UAl3 in Pm-3m by HSE06 => mean density of states in a window of roughly ±0.4 eV centred on EF 0.320 states/eV per atom, maximum local spin moment 2.361 μ_B
CaY2In2 intermetallic in P4/mbm by r2SCAN => ρλ figure of merit along the worst transport axis 55.8 ×10⁻¹⁶ Ω m², spin polarisation of the current -4 %
PtNi5 intermetallic in P-6m2 by PBEsol => minimum optical phonon frequency ω_min at the Γ point (imaginary modes negative) 53.70 cm^-1
Al2VO4(PO4) in C2 by r2SCAN => net magnetization 0.00 μ_B/atom
gold iodide (AuI) in P4/nmm by optB86b-vdW => ρ 9.24 g/cm^3, energy relative to competing phases 148 meV per atom; vs observed: AuI (P42/ncm): density = 8.25 g/cm³ (293 K, pycnometry)
barium rhodium fluoride (Ba8Rh3F) in R-3m by r2SCAN+rVV10 => number of 5p electrons per barium atom in filled states 6.0, band center ε_5p − EF of occupied Ba states -13.99 eV, number of 4d electrons per rhodium atom in filled states 9.1, band center ε_4d − EF of occupied Rh states -1.74 eV, number of 2p electrons per fluorine atom in filled states 5.8, band center ε_2p − EF of occupied F states -6.75 eV
zinc-blende GaN by r2SCANh => unit cell dimension a 4.486 Å; vs observed: a = 4.52 Å (3C, 298 K)
K(110) on C-ended Ti3AlC(111) (antiperovskite structure) by r2SCAN+rVV10 => interface separation energy 1.32 J m⁻², interfacial work of adhesion (bounded above by 2γ of the metal) 0.26 J m⁻², contact angle 0 degrees, interfacial distance 2.09 Å
Cr2Mn3Al intermetallic in P4/mmm by r2SCAN (remark: without LO-TO splitting) => highest Γ-point phonon frequency 391 cm^-1
titanium molybdenum nitride (TiMoN) in P4/nmm by r2SCAN => dip position in the reflection spectrum 690 nm, minimum reflectance of the dip 54 %
Sr5Pd2Bi5 intermetallic in C2/m by r2SCAN+rVV10 => compression modulus 43 GPa
barium scandium indium sulfide (Ba2ScInS5) in Cmc21, (100) face, terminated by Ba2ScInS5 over Ba2ScInS5, from the bulk band edges by HSE06 => surface electron affinity (EA) 2.64 eV
R-3m Ba3V2O8(0001)/R-3m RbDyO2(0001) interface by r2SCAN+rVV10 => work of separation per unit area 0.651 J m⁻², shortest nearest-neighbour distance across the interface 2.77 Å, interface dipole 0.926 eV
calcium fluoride (CaF2) in Fm-3m, +1% biaxial strain parallel to (110) by r2SCAN+D3(BJ) => volume 13.4 Å3/atom; vs observed: unstrained CaF2 (Fm-3m): volume = 13.50 Å³/atom (100 K, diffraction)
Ba2Pt3Zn in Pmm2 by r2SCAN (remark: metallic, and in good metals electrons carry most of the heat) => Pugh ratio (K/G) 2.76, longitudinal sound velocity vL 3.22 km s⁻¹, transverse elastic wave velocity vt 1.59 km s⁻¹, Debye velocity 1.79 km s⁻¹, Debye temperature TD 179 K, minimum phonon thermal conductivity 0.41 W/mK
Ca2Hf7O16 in R-3, interstitial O by r2SCAN with HSE06 band edges => ZPL energy for electron capture by the +1 charge state 5.15 eV, lattice relaxation energy for electron capture by the +1 charge state 1.28 eV, average phonon energy for electron capture in charge state +1 83 meV, S (Huang–Rhys, lower bound) for e⁻ capture at q = +1 15.4, classical NMP barrier (e⁻ capture, initial charge state +1) 2.93 eV, emission maximum assuming radiative electron capture by a center of charge +1 3.87 eV